{"formula": "B-Ta₂O₅", "sg": "C2/c", "case": "under uniaxial strain of +1.5% in the [100] direction", "xc": "evGW0@r2SCAN", "calculated minimum vertical band gap [eV]": 5.043, "lab value": "unstrained Ta2O5 (Amm2): band gap = 4.0 eV (powder, diffuse reflectance)"}
{"formula": "Zn₃BeO₄", "sg": "I4̄2m", "case": "Cu-for-Zn substitution", "xc": "the study of a defect (r2SCAN, against HSE06's band edges)", "defect formation energy at mid-gap under the most favorable growth conditions [eV]": 0.45}
{"formula": "Ti₃Co₂NiSi₃", "sg": "Cm", "case": "(001)-plane biaxial strain: +0.75%", "xc": "r²SCAN", "near-Fermi-level density of states (DOS, window half-width ≈ 0.2 eV) [states/eV per atom]": 0.579, "energy relative to the unstrained structure [meV/atom]": 1.116, "avg. in-plane stress (+ = tension) [GPa]": 1.538}
{"formula": "Pd₂Cu₆Ge", "sg": "C2/m", "xc": "r²SCAN", "interband ε_2 averaged over 800–2500 nm": 40}
{"formula": "Cs2Cu3SnF12", "sg": "P21/c", "xc": "r2SCAN+U", "convex hull distance ΔE_hull [meV/atom]": 0.0, "theoretical density [g/cc]": 4.53, "ΔE_f with SOC [eV atom⁻¹]": -2.454}
{"formula": "Zr₆RhAl₂", "sg": "P6̄2m", "xc": "r²SCAN", "principal component of the electric field gradient at the rhodium site [×10²¹ V/m²]": 18.0, "Rh-site field-gradient asymmetry parameter": 0.00, "principal component of the electric field gradient at the aluminum site [×10²¹ V/m²]": 3.23, "Al-site field-gradient asymmetry parameter": 0.00, "modulus of the aluminum nuclear quadrupole coupling e²Qq/h [MHz]": 11.5, "highest ν_NQR(Al) [MHz]": 3.44}
{"formula": "W(110) [Im3̄m] covered by NbSe₂(0001) [P6₃/mmc]", "xc": "r2SCAN+rVV10", "ideal work of separation (W_sep) [J/m2]": 2.14, "shortest nearest-neighbor distance across the interface [Å]": 2.54, "contact potential [eV]": 0.786}
{"formula": "Mg₅ZnN₄", "sg": "Pmmn", "case": "at a temperature of 600 K", "xc": "r²SCAN", "50% quantile of the κ_L-weighted phonon frequency distribution [cm^-1]": 80, "90% quantile of the κ_L-weighted phonon frequency distribution [cm^-1]": 331}